Q: What does r²SCAN+rVV10 with HSE06 band edges give for PbSe(100) grown on FeSi(100)?
A: The valence offset (film less substrate) is 0.506 eV.

Task: estimate the r²SCAN+rVV10 result for K2Pa2Te5 [Cmce].
Answer: energy of formation -1.20 eV per atom

Task: estimate the r²SCAN result for GeMgO8P2 [C2/m] (remark: without LO-TO splitting).
Answer: top optical phonon 1250 cm⁻¹

Task: estimate the HSE06 with spin–orbit coupling result for p-type carriers in γ-N5P3 [Imm2].
Answer: Seebeck coefficient at 300 K (doping 1e+18 per cm³) 649 μV/K, Seebeck coefficient at 300 K (doping 1e+19 per cm³) 451 μV/K, Seebeck coefficient at 300 K (doping 1e+20 per cm³) 256 μV/K and Seebeck coefficient at 300 K (doping 1e+21 per cm³) 84 μV/K

Q: What does HSE06 give for AgCuAl2Se4 [Amm2]?
A: The energy relative to the I-42m order is 8.535 meV/atom.

Task: estimate the r²SCAN result for CrMnIrNi [Pmmm] (remark: not the ground state; doubtful).
Answer: bulk modulus 303 GPa

Task: estimate the HSE06+D3 result for C10H6Se2 [P-1] (at 1 gigapascals).
Answer: volume 11.3 Å³ per atom
Experimentally, C10H6Se2 (P-1) at ambient pressure has a volume of 12.25 Å³/atom (298 K, diffraction).

Task: estimate the r²SCAN result for AuBiC2Sc4 [P-6m2].
Answer: net spin moment (with spin-orbit coupling) 0.71 μB per formula unit

Task: estimate the r²SCAN+U result for CaO5TiV [C2/c].
Answer: energy above hull 62 meV/atom and density 3.69 g/cm³

Q: What does r²SCAN+rVV10 give for a-Hf-Al-Ti-O (cation ratio Hf:Al:Ti = 71:22:7) (remark: a learned potential made the glass)?
A: The harmonic heat capacity (100 K) is 0.126 J/(g K), the harmonic heat capacity (150 K) is 0.192 J/(g K), the harmonic heat capacity (200 K) is 0.246 J/(g K), the harmonic heat capacity (250 K) is 0.287 J/(g K), the harmonic heat capacity (300 K) is 0.318 J/(g K) and the harmonic heat capacity (400 K) is 0.359 J/(g K).

Task: estimate the r²SCAN result for Fe2GaMg3 [Fd-3m].
Answer: electrons per atom (filled shells, Fe 3d) 6.8, band centre from the Fermi level (filled shells, Fe 3d) -2.70 eV, electrons per atom (filled shells, Ga 4s) 1.5, band centre from the Fermi level (filled shells, Ga 4s) -7.12 eV, electrons per atom (filled shells, Ga 4p) 3.3 and band centre from the Fermi level (filled shells, Ga 4p) -3.32 eV

Task: estimate the r²SCAN+rVV10 with HSE06 band edges result for the V_Rb defect in Rb2Se2 [P-62m] (Wyckoff site 3g, x = 0.65, y = 0, z = 0.5) (remark: further charges may be stable).
Answer: zero phonon line (electron capture at charge 0) 0.68 eV, relaxation energy (electron capture at charge 0) 0.44 eV, mean phonon energy (electron capture at charge 0) 26 meV, lower bound on the Huang Rhys factor (electron capture at charge 0) 16.9 and classical barrier to nonradiative capture (electron capture at charge 0) 0.03 eV

Task: estimate the r²SCAN result for Al2MgPd4Y [R-3m].
Answer: reflectance (450 nm) 44 %, reflectance (550 nm) 56 %, reflectance (633 nm) 76 % and reflectance (650 nm) 79 %

Q: What does r²SCAN+rVV10 give for BaTe3 [Pmm2]?
A: The mean Bader charge (Ba) is 1.44 e and the mean Bader charge (Te) is -0.48 e.

Task: estimate the r²SCAN result for GeMoSc [P4/nmm].
Answer: unscreened plasma energy of free electrons 4.13 eV, least unscreened plasma energy over polarisations 3.32 eV, lowest plasmon 18.17 eV, plasmonic quality −ε1/ε2 at 633 nm 0.12, sunlight absorbed by an opaque piece 41 % and daylight through a 10 nm film 23 %

Q: What does r²SCAN+rVV10 with HSE06 band edges give for the O_Br defect in Br2Zn [I41/acd] (16d site (0, 0.25, 0.0))?
A: The unpaired electrons (charge 0) is 1 and the unpaired electrons (charge -1) is 0.00.

Q: What does HSE06 with spin–orbit coupling give for p-type carriers in BeMgTe2 [P-4m2]?
A: The Seebeck coefficient at 900 K (doping 1e+18 per cm³) is 637 μV/K, the Seebeck coefficient at 900 K (doping 1e+19 per cm³) is 440 μV/K, the Seebeck coefficient at 900 K (doping 1e+20 per cm³) is 258 μV/K and the Seebeck coefficient at 900 K (doping 1e+21 per cm³) is 116 μV/K.

Q: What does r²SCAN give for Sr2Rh4GaGe3 [P-4m2]?
A: The shear modulus is 42.7 GPa, the Young's modulus is 114 GPa, the Poisson ratio is 0.34, the density is 7.76 g/cm³, the hydrostatic bulk modulus is 116 GPa and the universal anisotropy index is 0.24.

Task: estimate the r²SCAN result for Y2Re3Al [P63/mmc].
Answer: energy of formation -0.33 eV per atom

Task: estimate the HSE06 result for InP.
Answer: theoretical least direct gap 1.36 eV and density 4.70 g/cm³
Measurements on InP (F-43m) find a band gap of 1.35 eV (sphalerite, at Γ) and a density of 4.78 g/cm³ (single crystal, 298 K).

Q: What does r²SCAN give for FeH6LiNa3 [R-3m]?
A: The energy above hull is 19 meV/atom, the cohesive energy is 2.40 eV/atom and the density is 1.80 g/cm³.

Q: What does PBEsol give for Co5Nb2Ni4W [Pmm2]?
A: The lattice constant a is 3.555 Å, the lattice constant b is 3.655 Å, the lattice constant c is 10.68 Å, the density is 10.76 g/cm³ and the mean distance to the nearest neighbour is 2.486 Å.

Q: What does r²SCAN+U+rVV10 give for ClI2Ti [Cmcm]?
A: The net moment is 0.00 μB per atom.

Task: estimate the r²SCAN result for MgO2Zn [P3m1].
Answer: energy of formation -2.22 eV per atom

Q: What does r²SCAN give for AgV3 [Cmmm]?
A: The nearest neighbours (V–V) is 2.53 Å and the nearest neighbours (Ag–Ag) is 2.64 Å.

Q: What does r²SCAN give for AgCu5Pt4 [Pmmm]?
A: The unscreened plasma energy of free electrons is 5.99 eV, the least unscreened plasma energy over polarisations is 5.22 eV, the plasmonic quality −ε1/ε2 at 633 nm is 0.42, the sunlight absorbed by an opaque piece is 32 %, the daylight through a 10 nm film is 25 % and the width of hyperbolic range is 0.00 eV.

Q: What does PBEsol give for the (010) surface plane of CdCu2In2Se5 [Cm] (4.1 Å thick layer)?
A: The surface ionization energy is 4.85 eV.

Q: What does r²SCAN+rVV10 give for HoAs(100) deposited on VIr3(100)?
A: The work of separation is 3.15 J/m², the shortest distance across is 2.53 Å and the contact potential is -1.13 eV.

Q: What does an estimate of Ce³⁺'s light (r²SCAN+U ΔSCF and a learned potential's force constants) give for Ba4H6LiLu3O6 [Im-3m]?
A: The estimated Stokes shift of Ce³⁺ is 0.47 eV and the estimated width of each of Ce³⁺'s two emission bands at 300 K is 315 meV.

Q: What does r²SCAN give for BiSc2IrO8 [Cmmm]?
A: The rms displacement at 298 K (Bi, a) is 0.059 Å, the rms displacement at 298 K (Bi, b) is 0.072 Å, the rms displacement at 298 K (Bi, c) is 0.050 Å, the rms displacement at 298 K (Sc, a) is 0.074 Å, the rms displacement at 298 K (Sc, b) is 0.068 Å and the rms displacement at 298 K (Sc, c) is 0.060 Å.

Q: What does r²SCAN with HSE06 band edges give for the O_i defect in ClErMoO4 [C2/m]?
A: The unpaired electrons (charge +2) is 0.00, the unpaired electrons (charge +1) is 1, the unpaired electrons (charge 0) is 0.00, the unpaired electrons (charge -1) is 1 and the unpaired electrons (charge -2) is 0.00.

Q: What does r²SCAN give for Ge2O6Zr [C2/c]?
A: The quadrupole coupling size (Ge) is 22.2 MHz and the highest NQR line (Ge) is 3.66 MHz.